Simulation summary

HfNaRbF6 [Pna2_1]; r2SCAN (remark: without LO-TO splitting); top zone-centre optical mode: 593 cm^-1
Mo2Ti [I4/mmm]; PBE (remark: without LO-TO splitting); top zone-centre optical mode: 257 cm^-1
O3-ScNaO2; PBEsol (remark: without LO-TO splitting); top zone-centre optical mode: 529 cm^-1
wurtzite GaN [P63mc], -2.25% biaxial strain in the (0001) plane; PBEsol (remark: without LO-TO splitting); top zone-centre optical mode: 699 cm^-1 [observed: unstrained GaN (P63mc): highest zone-centre phonon 692 cm⁻¹ (300 K, inelastic x-ray scattering)]
AlB2-type NbB2 [P6/mmm]; PET-OMAD-S (machine-learned potential) (remark: without LO-TO splitting); top zone-centre optical mode: 764 cm^-1
AcBO3 [R3m]; r2SCAN+rVV10 (remark: without LO-TO splitting); top zone-centre optical mode: 1265 cm^-1
NaCl-type CsF, under 4 GPa; PBEsol (remark: without LO-TO splitting); top zone-centre optical mode: 162 cm^-1 [observed: CsF (Fm-3m): highest zone-centre phonon 127 cm⁻¹ (film, far-infrared transmission)]
NbTa2CN2 [P3m1]; SevenNet-0 (machine-learned potential) (remark: without LO-TO splitting); top zone-centre optical mode: 664 cm^-1
ordered Mg0.5Zn0.5O [R-3m]; rigid-ion Morse (force field) (remark: without LO-TO splitting); top zone-centre optical mode: 706 cm^-1
D022 Al3Ti, +1.6% [001] uniaxial strain; PBEsol (remark: without LO-TO splitting); top zone-centre optical mode: 352 cm^-1
SiGe [P3m1]; PET-OMAD-S (machine-learned potential) (remark: without LO-TO splitting); top zone-centre optical mode: 460 cm^-1 [observed: Si0.5Ge0.5 (diamond-type random alloy, Fd-3m): highest zone-centre phonon 490 cm⁻¹ (film, 300 K, Raman scattering)]
ThSe3 [P2_1/m]; r2SCAN+rVV10 (remark: without LO-TO splitting); top zone-centre optical mode: 288 cm^-1
Cu2YLuS4 [P3m1]; r2SCAN (remark: without LO-TO splitting); top zone-centre optical mode: 363 cm^-1
NbC [P-6m2]; optB88-vdW (remark: without LO-TO splitting); top zone-centre optical mode: 477 cm^-1 [observed: NbC (Fm-3m): zone-centre TO phonon 17 THz (zone-centre optical mode, TO and LO not distinguished)]
Ti2Ni3S2 [R-3m]; r2SCAN (remark: without LO-TO splitting); top zone-centre optical mode: 395 cm^-1
Zn2HgCdS4 [P3m1], (0001) in-plane biaxial strain of +1.2%; SevenNet-0 (machine-learned potential) (remark: without LO-TO splitting); top zone-centre optical mode: 294 cm^-1